First-principles data

monoclinic LaCaSrBaTe<sub>4</sub> (P2/m) by HSE06 → elastic Debye temperature 208.9 K
hexagonal RuMg<sub>6</sub>Te<sub>2</sub> (P-62m) by r2SCAN → electrons per atom (filled shells, Ru 4d) 8.3, band centre from the Fermi level (filled shells, Ru 4d) -1.34 eV, electrons per atom (filled shells, Te 5s) 1.9, band centre from the Fermi level (filled shells, Te 5s) -11.82 eV, electrons per atom (filled shells, Te 5p) 5.3, band centre from the Fermi level (filled shells, Te 5p) -3.46 eV
monoclinic TiTl<sub>3</sub>Cl<sub>6</sub> (P2<sub>1</sub>/c) by r2SCAN+U+rVV10 → sizes of spin moments (with spin-orbit coupling, Ti) 0.83 μB, net spin moment (with spin-orbit coupling) 1.00 μB per formula unit
trigonal Ru<sub>2</sub>AlO<sub>6</sub> (P321) by r2SCAN → electrons per atom (filled shells, Al 3p) 0.6, band centre from the Fermi level (filled shells, Al 3p) -5.78 eV, electrons per atom (filled shells, Ru 4d) 5.8, band centre from the Fermi level (filled shells, Ru 4d) -4.02 eV, electrons per atom (filled shells, O 2p) 4.9, band centre from the Fermi level (filled shells, O 2p) -4.46 eV
monoclinic Na<sub>2</sub>K<sub>4</sub>Si<sub>6</sub>O<sub>15</sub>(100) surface (C2/c), terminated by a half-occupied layer of K over O by r2SCAN → surface energy 0.69 J/m2
monoclinic ZrSe<sub>2</sub>S (P2<sub>1</sub>/m), electrons by HSE06 + SOC → Seebeck coefficient at 300 K (doping 1e+18 per cm³) -508 μV/K, Seebeck coefficient at 300 K (doping 1e+19 per cm³) -314 μV/K, Seebeck coefficient at 300 K (doping 1e+20 per cm³) -144 μV/K, Seebeck coefficient at 300 K (doping 1e+21 per cm³) -45 μV/K
monoclinic Ga<sub>2</sub>Cs<sub>2</sub>TeS<sub>3</sub> (Cm) by r2SCAN+rVV10 → volume 32.9 Å³/atom
Sr2ZnGe2OS6 (P-421m), electrons by r2SCAN + SOC → highest power factor over relaxation time (with a coefficient of at least 100 microvolt per K, 300 K) 2.2 ×10¹⁰ W/(m K² s)
wurtzite GaN, complex formed by an arsenic substitutional on nitrogen and a gallium vacancy by HSE06 (remark: As_N–v_Ga can rearrange into a lower defect) → net spin moment (charge -1) 0 μB, net spin moment (charge -2) 1 μB, net spin moment (charge -3) 0 μB
tetragonal GaZn<sub>2</sub>AgS<sub>4</sub> (I-42m) by HISS → theoretical band gap 3.19 eV
rhombohedral InScO<sub>3</sub> (R-3) by GW (G₀W₀@r2SCAN) → theoretical band gap 5.27 eV
tetragonal WPbO<sub>4</sub> by PET-MAD, Reuss's bound at 300 K, on a structure that the potential relaxed and DFT didn't → bulk modulus 70 GPa; vs lab value: bulk modulus 64 GPa (single crystal, high-pressure single-crystal X-ray diffraction)
TlCdRhI6 (P312) by rMS-RPBEl → formation energy -0.41 eV/atom
monoclinic C<sub>13</sub>H<sub>15</sub>NOS<sub>2</sub> (P2<sub>1</sub>) by r2SCAN+rVV10 → electron mass (along b) 14 m_e
tetragonal NiK<sub>3</sub>H<sub>5</sub> (P4/mbm) by r2SCAN → electron mass (in the ab plane) 1.5 m_e, electron mass (along c) 1.2 m_e
CaLaNi4In2 (Pmm2) by r2SCAN → states at the Fermi level 0.71 per eV per atom
hexagonal Ga<sub>3</sub>Ti<sub>5</sub> (P6<sub>3</sub>/mcm) by r2SCAN → net magnetic moment 0.22 μB/atom
monoclinic BeP<sub>2</sub> (C2/c), sulfur substitutional on phosphorus, 8f (0.17, 0.06, 0.92), growth conditions giving the lowest defect formation energy by r2SCAN with HSE06 band edges → formation energy with Fermi level at valence band top (charge +1) 1.02 eV, formation energy with Fermi level at valence band top (charge 0) 1.97 eV, formation energy with Fermi level at valence band top (charge -1) 3.65 eV
trigonal In<sub>2</sub>ZnPd<sub>2</sub> (P-3m1) by r2SCAN → mean Bader basin volume (Pd) 19.3 Å³, mean Bader basin volume (Zn) 13.8 Å³, mean Bader basin volume (In) 19.9 Å³
Pd7In (I4/mmm) by MACE-MPA-0 (machine-learned potential) → shear modulus (Hill average) 45.85 GPa, Young's modulus (Hill average) 124.0 GPa, elastic constant C11 174.8 GPa, elastic constant C12 118.1 GPa, elastic constant C13 126.6 GPa, elastic constant C33 167.7 GPa
tetragonal Al<sub>6</sub>Co<sub>5</sub>Rh (P4/mmm), indium substitutional on aluminum (site 1 of 3), on 1 of 24 sublattice sites by PBEsol → substitution energy 1.96 eV
hexagonal AlCa<sub>6</sub>Sb<sub>2</sub> (P-62m) by r2SCAN+rVV10 → nearest neighbours (Ca–Sb) 3.14 Å, nearest neighbours (Ca–Al) 3.16 Å
triclinic CrPt<sub>3</sub>CuS<sub>5</sub> (P-1) by r2SCAN+rVV10 → net magnetic moment 0.00 μB/atom
ZnCoO2 (P-4m2) by r2SCAN+U → density 5.47 g/cm³, energy above competing phases 11 meV/atom
tetragonal CuTaTi<sub>2</sub> (P4/mmm) by r2SCAN → resistivity times mean free path along worst axis 15.4 ×10⁻¹⁶ Ω m²
hexagonal Zn<sub>2</sub>PtTa<sub>4</sub> (P6<sub>2</sub>22), neutral zinc vacancy by r2SCAN → change of the net moment by a vacancy 0.00 μB
cubic cadmium telluride (100) on a cubic MgSe<sub>2</sub> (100) substrate by r2SCAN+rVV10 → work of separation 0.57 J/m², shortest distance across 2.77 Å, interface dipole -0.33 eV
orthorhombic RuScGe<sub>2</sub> (Pbam) by r2SCAN → mean Bader charge (Sc) 1.55 e, mean Bader charge (Ru) -0.68 e, mean Bader charge (Ge) -0.44 e
tetragonal CoLi<sub>2</sub>Sr<sub>2</sub>O<sub>2</sub>S<sub>2</sub> (I4/mmm), [001] axis strained uniaxially by +0.75% by PBEsol → lowest optical phonon at the zone centre (negative if imaginary) 99.27 cm⁻¹
MnPd7Sb2Te2 (I4/mmm) by r2SCAN → states at the Fermi level per eV per atom of its element (Mn 3d) 0.21, states at the Fermi level per eV per atom of its element (Pd 4d) 0.21, states at the Fermi level per eV per atom of its element (Sb 5s) 0.037, states at the Fermi level per eV per atom of its element (Sb 5p) 0.43, states at the Fermi level per eV per atom of its element (Te 5s) 0.028, states at the Fermi level per eV per atom of its element (Te 5p) 0.50
orthorhombic Sc<sub>2</sub>SiS (Cmcm) by r2SCAN → free path beyond which half of the heat is carried at 300 K by the Boltzmann equation in r2SCAN 32.5 nm, share of the heat-carrying phonons' scattering that is by four-phonon collisions at 300 K by the Boltzmann equation in r2SCAN 10.7 %
β-Si<sub>3</sub>N<sub>4</sub> (P6<sub>3</sub>/m), germanium substitutional on silicon by r2SCAN → transition level above valence band (0/-2) 4.03 eV